DFT results

In experiments on OZn (P63mc), the band gap is 3.4 eV. We ran HSE06 hybrid DFT on wurtzite OZn [P6₃mc] and found that its calculated smallest direct gap is 2.515 eV.
As measured, C (Fd-3m) has a smallest direct gap of 7.06 eV (extrapolated to 0 K, by spectroscopic ellipsometry, on type IIa diamond, or 7.14 eV by another analysis of the spectra). We ran GW (G₀W₀@PBE) on C [Fd3̄m] (+1.6% axial strain along [001] at fixed cross-section) and found that its calculated smallest direct gap is 7.183 eV.
When BaCaO₆Ti₂ [P4mm] (in the unit cell of BaSrTi₂O₆) is calculated with SCAN, the calculated smallest direct gap is 2.687 eV.
When Hg₂S₃Zn [P3m1] is calculated with HSE06 hybrid DFT, the calculated smallest direct gap is 0.678 eV.
When ordered W₀.₂₅Mo₀.₇₅S₂ [P6̄m2] (+1.5% [112̄0] uniaxial strain) is calculated with GFN1-xTB (tight binding), the calculated smallest direct gap is 0.947 eV.
Measurements on AlLaO3 (perovskite, R-3c) at ambient pressure find a band gap of 5.6 eV. We ran HSE06@PBE on rhombohedral AlLaO₃ [R3̄c] (P = 4.5 GPa) and found that its calculated smallest direct gap is 5.892 eV.
In the lab, MgN2Si (Pna21) shows a smallest direct gap of 6.35 eV (film, optical transmittance). We ran PW91 on chalcopyrite MgN₂Si(110) (4.9 Å thick film) and found that its calculated smallest direct gap is 2.203 eV.
We ran HSE06 hybrid DFT on half-Heusler TiPtGe [F-43m] (at 6 GPa) and found that its calculated smallest direct gap is 2.721 eV.
We ran HSE06@PBE on an atomically thin sheet of ordered MoS₀.₅Te₁.₅ [Pmc2₁] (1L nanosheet) and found that its calculated smallest direct gap is 1.705 eV.
We ran HSE06@PBE on GePtZr [F4̄3m] and found that its calculated smallest direct gap is 2.454 eV.
We ran GW (G₀W₀@PBE) on ordered AlP₀.₅As₀.₅ [P4̄m2] and found that its calculated smallest direct gap is 2.095 eV.
When GeO2 (rutile, P42/mnm) is measured, the band gap is 4.68 eV (10 K, optical absorption). We ran HSE06@PBE on β-cristobalite-type GeO₂ [I4̄2d] and found that its calculated smallest direct gap is 5.923 eV.
When SSeTeZn₃ [P3m1] is calculated with PBE+D3(BJ), the calculated smallest direct gap is 0.359 eV.
When ordered Cd₀.₅Zn₀.₅S [P4̄m2] ((001) plane strained biaxially by +2.4%, remaining dimensions unchanged) is calculated with HSE06@PBE, the calculated smallest direct gap is 2.381 eV.
When Cd₂GeO₆Sn [R3] is calculated with DFT (PBEsol), the calculated smallest direct gap is 1.623 eV.
When SrBr2 [Fm-3m] (on the lattice of SrCl2) is calculated with HSE06 hybrid DFT, the calculated smallest direct gap is 5.335 eV.
We ran DFT-LDA on an atomically thin sheet of BiSbSnTe₄ (uniaxially strained in-plane by +1%, normal to a shortest lattice vector) and found that its calculated smallest direct gap is 0.792 eV.
In experiments on unstrained SeSr (Fm-3m), the smallest direct gap is 4.47 eV (single crystal, optical spectra). When SeSr [Fm3̄m] (in the unit cell of SrS) is calculated with GW (G₀W₀@PBE), the calculated smallest direct gap is 3.792 eV.
Experimentally, FRb (Fm-3m) at ambient pressure has a band gap of 10.0 eV (approximate value). When rock-salt FRb (P = 2 GPa) is calculated with HSE06@PBE, the calculated smallest direct gap is 8.280 eV.
When Cl₆K₂Sn [Fm3̄m] is calculated with HSE06 hybrid DFT, the calculated smallest direct gap is 3.633 eV.
When Ga₂N₄ScY [P4mm] is calculated with HSEsol, the calculated smallest direct gap is 1.497 eV.
In the lab, BrLi (Fm-3m) shows a band gap of 7.9 eV. When wurtzite BrLi is calculated with GW (G₀W₀@PBE), the calculated smallest direct gap is 7.347 eV.
Measurements on AlP (F-43m) at ambient pressure find a smallest direct gap of 3.62 eV. When zinc-blende AlP [F4̄3m] (P = 3 GPa) is calculated with GW (G₀W₀@PBEsol), the calculated smallest direct gap is 4.428 eV.
When GaIn₃Se₃Te [P3m1] ([112̄0]–[11̄00] shear strain: +2.25%) is calculated with GLLB-SC, the calculated smallest direct gap is 0.448 eV.